Ba2La2O5 (Pnma), at 300 K by r²SCAN -> frequency below which heat is carried (50%) 39 cm-1, frequency below which heat is carried (90%) 205 cm-1
Y5Pd2Sn (I4/mcm) by r²SCAN -> nearest neighbours (Pd–Pd) 2.98 Å, nearest neighbours (Y–Pd) 2.99 Å, nearest neighbours (Y–Sn) 3.29 Å
GdS3Sc (Pnma, no. 62) by vdW-DF3-opt2 -> lattice constant a 7.047 Å, lattice constant b 9.432 Å, lattice constant c 6.346 Å; vs experimental value: a = 7.036, b = 9.457, c = 6.383 Å (diffraction, on the paper's own axes)
DyLi3S6Tb2 (C2/m, no. 12) by r2SCAN shifted to the HSE06 gap -> refractive index at 589 nm (perpendicular to the ab plane) 2.37, refractive index at 589 nm (along b) 2.49, refractive index at 589 nm (along a) 2.49
lithium zinc iodide (Li2ZnI4) (Fd-3m, no. 227) by r2SCAN+rVV10 -> volume 30.3 Å³/atom; vs experimental value: Li2ZnI4 (Pnma): volume 31.79 Å³/atom (diffraction)
InN2Sc (Pmmn, no. 59), 2 GPa by r²SCAN -> volume 12.0 Å³/atom
calcium pyroborate (Ca2B2O5) (P21/c, no. 14), mobile electrons by HSE06 + spin-orbit coupling -> highest power factor over relaxation time (300 K) 3.0 ×10¹⁰ W/(m K² s), highest power factor over relaxation time (600 K) 8.6 ×10¹⁰ W/(m K² s), highest power factor over relaxation time (900 K) 15 ×10¹⁰ W/(m K² s)
BaPdS2 (Cmcm), Pd vacancy, in the growth that favours it most by r2SCAN+rVV10 with HSE06 band edges (remark: further charges may be stable) -> formation energy with Fermi level in mid gap 1.07 eV
Eu2GeSe4 (P21, no. 4) by r2SCAN+rVV10 -> elastic constant (C44) 20.6 GPa, elastic constant (C55) 25.6 GPa, elastic constant (C66) 17.4 GPa, elastic constant (C15) -8.7 GPa, elastic constant (C25) 1.6 GPa, elastic constant (C35) 5.9 GPa
GeLa2Ni2 (Immm, no. 71) by r²SCAN -> interband ε2 (3 eV) 16, interband ε2 (5 eV) 7.4
MnMo6Te6 (C2/m, no. 12) by r2SCAN+rVV10 -> states at the Fermi level 0.12 per eV per atom
monoclinic gallium telluride by PBE -> calculated least direct gap 1.28 eV; vs experimental value: band gap 1.66 eV (monoclinic layered, photoluminescence)
Sr4AlRuO8 (Cmmm) by r2SCAN and HSE06 -> highest polar longitudinal frequency 755 cm-1
strontium tungstate (SrWO4) (P4/nbm, no. 125) by r²SCAN -> highest mode slope 2.4 cm-1/GPa, highest mode Gruneisen parameter 0.18, least Gruneisen parameter of modes from 50 cm-1 -2.6, bulk modulus 69 GPa; vs experimental value: SrWO4 (scheelite, I41/a): bulk modulus 63 GPa (powder, ADXRD in diamond-anvil cell)
B4C (Cm) by r²SCAN -> static dielectric constant 7.8; vs experimental value: B4C (rhombohedral, R-3m): static permittivity 10
ZrSiSe(001)/YZn(100) interface by r2SCAN+rVV10 -> work of separation 2.06 J/m², shortest distance across 2.91 Å, contact potential 1.70 eV
La2CoFeO6 (R-3), (10-11) surface, ending in half a plane of Co over O, from the bulk band edges by HSE06 -> surface ionization energy 5.07 eV
LaZn5 (P6/mmm, no. 191) by r²SCAN -> resistivity at 300 K (a) 39 μΩ cm, resistivity at 300 K (c) 22 μΩ cm
AgCe2Ir (P21/m, no. 11) by r²SCAN (remark: the magnetic order is undecided) -> net magnetic moment 0.51 μB/atom
C2N10Sr11 (P42/mnm, no. 136) by r²SCAN -> hole mass (along c) 1.1 m_e
amorphous Ge30S28Se16Te26 by r2SCAN with HSE06's shift (remark: a learned potential made the glass) -> refractive index at 1550 nm 2.752
GaLiN2Sr (P-1, no. 2) by r²SCAN -> volume 13.0 Å³/atom; vs experimental value: GaLiN2Sr (C2/m): volume 13.00 Å³/atom (diffraction)
3R-zinc indium sulfide, +1.5% (0001) biaxial strain by DD-RSH-CAM -> calculated band gap 1.49 eV; vs experimental value: unstrained ZnIn2S4 (R3m): band gap 2.86 eV (300 K, direct, allowed, optical)
Ni3P(101)/MgTa2O6(100) interface by r2SCAN+rVV10 -> shortest distance across 1.84 Å, interface dipole -0.512 eV
C3OS3Sc8 (R-3m, no. 166) by r²SCAN -> states at the Fermi level per eV per atom of its element (Sc 3d) 0.59, states at the Fermi level per eV per atom of its element (C 2p) 0.060, states at the Fermi level per eV per atom of its element (O 2p) 0.014, states at the Fermi level per eV per atom of its element (S 3p) 0.044
HfInS2 (R-3m, no. 166) by PBEsol (remark: without LO-TO splitting) -> highest zone-center phonon frequency 343 cm-1
Ba5O13Re2Ti2 (Cmcm, no. 63) by r²SCAN -> volume 13.8 Å³/atom
Cl7O4P2V (P-1, no. 2) by r2SCAN+rVV10 -> field gradient Vzz (V) -3.40 ×10²¹ V/m², field gradient's asymmetry (V) 0.20, quadrupole coupling size (V) 4.28 MHz, highest NQR line (V) 0.914 MHz
C14H14O3S (P-1, no. 2) by r2SCAN+rVV10 -> electrons per atom (filled shells, S 3p) 1.7, band centre from the valence band top (filled shells, S 3p) -6.67 eV
Al2Ga5InN8 (P-4m2, no. 115), substitutional P impurity at the N site (PN) (next to 1 Al and 3 Ga), 1/16 substitution by PET-OMat-S (machine-learned potential) -> substitution energy 1.93 eV
sodium tetraiodoaluminate (NaAlI4) (Pnma, no. 62) by r2SCAN+rVV10 -> gap slope with pressure -145 meV/GPa, calculated gap slope with log volume 1.54 eV, calculated least direct gap slope with log volume 0.29 eV, hydrostatic bulk modulus 10.6 GPa
PtRh3 (I4/mmm, no. 139) by PET-MAD-S 1.6 (machine-learned potential) -> volume 14.1 Å³/atom